- WVAs₂ (Pmc2₁): HSE06 hybrid DFT DOS within ~0.2 eV of E_F 0.415 states/eV per atom
- tetragonal zircon BiVO4 (I41/amd), Sn on Bi's site: r2SCAN with HSE06 band edges ZPL position for hole capture by a center of charge -1 2.03 eV, reorganisation energy λ for hole capture by a centre of charge -1 0.76 eV, mean phonon energy ħω for hole capture at q = -1 60 meV, lower bound on the Huang–Rhys factor S for hole capture in charge state -1 12.8, luminescence peak if a centre of charge -1 captures a hole radiatively 1.27 eV
- HfTeH₂ (Pmn2₁): HSE06 hybrid DFT lowest Γ-point phonon frequency excluding acoustic modes (imaginary reported as negative) 59.57 1/cm
- neodymium oxysulfide (Nd₂O₂S) (P3̄m1): r2SCAN meta-GGA nearest-neighbour Nd–O distance 2.37 Å, nearest-neighbour Nd–S distance 2.99 Å
- La₃TeO₃ (R3̄): r2SCAN meta-GGA ΔE_f -3.18 eV atom⁻¹
- SnGeS₃ (P2₁/c), structure relaxed with r2SCAN+rVV10: G0W0 and the Wannier-Mott model, for the lowest exciton, which may be dark or indirect (remark: estimated for the indirect exciton, with the direct one at 2.59 eV, and with the binding by the Wannier–Mott model) calculated optical gap 2.43 eV [experimental value: band gap = 2.23 eV]
- Co₃Ba/a-Al₂O₃ interface: r2SCAN with HSE06 band edges (remark: a learned potential made the glass; doubtful) Schottky barrier height for holes 5.13 eV
- Pb₅STe₄ (010) surface (C2/m), 9.0 Å slab: BEEF-vdW (remark: doubtful: it includes the strain energy of another functional's geometry) specific surface energy 0.27 J/m2
- PuRhInO₆ (P3̄1c): r2SCAN+U nearest-neighbour Rh–O distance 2.01 Å, nearest-neighbour Pu–O distance 2.10 Å, nearest-neighbour In–O distance 2.18 Å
- C32H28Cl2CuN4O2 (P-1): r2SCAN+rVV10 ΔE_f -0.10 eV atom⁻¹
- La3In on ZnO(10-10): r2SCAN meta-GGA specific interfacial energy -5.50 J/m2
- rhodium monoarsenide (RhAs) (Pnma): HISS+SOC DOS within ~0.4 eV of E_F 0.295 states/eV per atom